{"compound": "Zn4S3Se", "space_group": "Cm", "system": "(010) surface, 7.8 Å film", "method": "r²SCAN+rVV10", "surface ionization potential [eV]": 6.3}
{"compound": "rock-salt strontium telluride", "method": "PBE", "theoretical VBM–CBM gap [eV]": 1.8, "experiment": "smallest direct gap 3.6 eV (optical spectroscopy)"}
{"compound": "CuAl3", "space_group": "P4/mmm, No. 123", "method": "PBE", "DOS near E_F (about ±0.2 eV) [states/eV per atom]": 0.305, "mean Fermi velocity ⟨v_F⟩ [10⁵ m/s]": 10.12}
{"compound": "Dy3ScS6", "space_group": "R-3, No. 148", "method": "r²SCAN", "density [g cm⁻³]": 4.81}